Calculated properties

Within PBEsol, for the best-conducting or the mean polarisation, tetragonal Ir<sub>2</sub>BaP<sub>2</sub> in I4/mmm (wavelength: 633, thickness: 10) is found to have an energy ħω_pl of the lowest plasma resonance (highest-conductivity or mean polarisation) of 16.35 eV. Within optB86b-vdW, Sb2OS2 in P4/nmm is found to have a formation energy of -0.6 eV per atom. Within r2SCAN+U+rVV10, orthorhombic Cr<sub>5</sub>Li<sub>13</sub>O<sub>18</sub> in Fdd2 is found to have a mass density of 3.61 g/cm^3. Within DFT (LDA), FeAs2 in Pnnm (-3% uniaxial strain along [100]) (remark: doubtful: the gap is so narrow that the bands may be inverted) is found to have a directional harmonic mean hole mass ⟨1/m<sub>h</sub>*⟩⁻¹ of 1.672 m_e. Within DFT (r2SCAN), orthorhombic CoPt<sub>2</sub>Si in Fmmm is found to have a calculated electronic band gap of 0.0 eV. rhombohedral CrCuF<sub>6</sub> in R32 was studied in r2SCAN+U, where its max. atomic moment equals 2.27 μB, its saturation magnetisation μ_0M_s equals 0.00 T and its E(lowest non-FM order) − E(FM) equals -130 meV per magnetic atom. Within DFT-PBE, hexagonal Zn<sub>5</sub>Sr in P6/mmm is found to have an electronic density of states near the Fermi level (within about 0.2 eV) of 0.374 states/eV per atom. α-quartz SiO<sub>2</sub> in P3<sub>1</sub>21 was studied in DFT (LDA), where its energy difference ΔE vs. the rutile-type polymorph equals -4.88 meV per atom. Within DFT-PBEsol, tetragonal Nb<sub>2</sub>TaTiC<sub>4</sub> in P4/mmm is found to have a softest optical mode frequency at q = 0 (negative if unstable) of 179.6 1/cm, a phonon resistivity ρ<sub>ph</sub> perpendicular to c at T = 300 K of 16.01 μΩ-cm, a ρ<sub>ph</sub>(300 K) along c of 15.69 μΩ-cm, a λ<sub>ep</sub> of 0.604 and an electronic MFP λ<sub>e</sub> (T = 300 K) of 5.263 nm. In experiments on BN (hexagonal (h-BN), P63/mmc), the smallest direct gap is 6.45 eV (film, doped, 300 K, photocurrent excitation spectroscopy). w-BN was studied in AM05, where its calculated direct band gap equals 8.215 eV. Within r2SCAN+rVV10, alpha-CrHgO<sub>4</sub> is found to have a modulus of rigidity (G) of 17 GPa and a Young's modulus of elasticity of 43 GPa. Measurements on LaCrO3 (Pnma) find an ordered moment of 2.49 μB (powder, for Cr, neutron diffraction). LaCrO₃ in Im3̄ was studied in r2SCAN+U, where its max. atomic moment equals 2.34 μB, its saturation magnetisation μ_0M_s equals 0.00 T and its E(lowest non-FM order) − E(FM) equals -88 meV per magnetic atom. Within DFT (r2SCAN), hexagonal TaLiO<sub>2</sub> in P6<sub>3</sub>/mmc (remark: without LO-TO splitting) is found to have a highest Γ-point phonon frequency of 694 1/cm. layered perovskite MoSr<sub>2</sub>O<sub>4</sub> was studied in DFT (r2SCAN), where its total magnetic moment per atom equals 0.0 Bohr magnetons per atom. CsLaTiO4 in Pnma was studied in DFT (r2SCAN), where its formation energy equals -3.1 eV per atom. trigonal HgGeTeO<sub>6</sub> in P312 was studied in DFT (r2SCAN), where its formation energy equals -1.2 eV per atom. LuVH4 in P4/mmm was studied in DFT (r2SCAN), where its max. atomic moment equals 1.40 μB, its saturation magnetisation μ_0M_s equals 0.41 T, its magnitude of the spin polarization at the Fermi level equals 3 % and its E(lowest non-FM order) − E(FM) equals 13 meV per magnetic atom. Within DFT-PBE, the NC-Si-NH-Si(O)-PH<sub>2</sub> dimer structure at ε = −1% is found to have a destabilisation due to strain and steric congestion of 1.35 eV per dimer and an IP of 5.70 eV. tetragonal BiAuSr<sub>2</sub> in I4/mmm was studied in r2SCAN+rVV10, where its mass density equals 7.73 g/cm^3, its cohesive energy per atom equals 3.50 eV per atom and its density of states at the Fermi energy equals 0.02 per eV per atom. Within r2SCAN+rVV10, trigonal Bi<sub>3</sub>Ba<sub>4</sub>Po<sub>5</sub> in P-3m1 is found to have an atomic volume of 42 Å³ per atom. Ca2AlNbO6 in I4/m was studied in r2SCANh, where its formation energy equals -3.3 eV per atom. VSbO4 in I41md was studied in r2SCAN+rVV10, where its calculated direct band gap equals 0.68 eV. tetragonal NbAlO<sub>4</sub> in I4<sub>1</sub>md was studied in DFT (r2SCAN), where its total magnetic moment per atom equals 0.0 Bohr magnetons per atom. Within DFT (r2SCAN), LaPtSi3 in I4mm is found to have a r2SCAN resistivity of a square wire of width 8 nm at 300 K of 30.1 μΩ-cm. Within DFT (r2SCAN), BaCaSn in P-62m is found to have a mass density of 4.28 g/cm^3, a cohesive energy per atom of 3.24 eV per atom and a density of states at the Fermi energy of 0.013 per eV per atom. In the lab, HoAl (Pbcm) shows a density of 6.892 g/cm³ (X-ray density). HoAl in Pbcm was studied in DFT-PBE, where its mass density equals 6.88 g/cm^3, its E<sub>hull</sub> (compound itself excluded from the hull) equals -10 meV per atom and its density of states at the Fermi energy equals 0.75 per eV per atom. Pt2Sn3Sb3 in R-3 was studied in DFT (r2SCAN), where its total magnetic moment per atom equals 0.0 Bohr magnetons per atom. Within DFT (r2SCAN), BaSn in Cmcm is found to have an electronic density of states near the Fermi level (within about 0.2 eV) of 0.287 states/eV per atom, a Fermi-surface average of v<sub>F</sub> of 3.542 10⁵ m/s, a free-carrier plasma energy averaged over all directions of 1.634 eV and a mean ρ<sub>0</sub> × λ over crystal directions of 83.21 10⁻¹⁶ Ω m². Within r2SCAN with spin-orbit coupling, monoclinic NaSbTeSe in Cc is found to have a spin splitting at the top of the valence band with the r2SCAN meta-GGA of 151 meV, a r2SCAN Rashba coefficient α<sub>R</sub> at the valence band maximum of 3.20 eV Å, a r2SCAN share of the spin texture along one axis near the VBM of 99 %, an overall weight of one spin axis in the VB-edge spin texture with the r2SCAN meta-GGA of 90 % and a r²SCAN spin-splitting energy ΔE at the CBM of 261 meV. Experimentally, Cs2PoBr6 (Fm-3m) has a volume of 36.87 Å³/atom (diffraction). Within r2SCANh, cubic Cs<sub>2</sub>PoBr<sub>6</sub> in Fm-3m is found to have an atomic volume of 38 Å³ per atom. Within r2SCAN+rVV10, orthorhombic CuMgSb in Pnma (spin polarization neglected) is found to have a mass density of 6.01 g/cm^3, a cohesive energy per atom of 3.16 eV per atom and a density of states at the Fermi energy of 0.09 per eV per atom. rhombohedral AuSiAs in R3m was studied in hybrid DFT (HSE06), where its calculated electronic band gap equals 1.2 eV.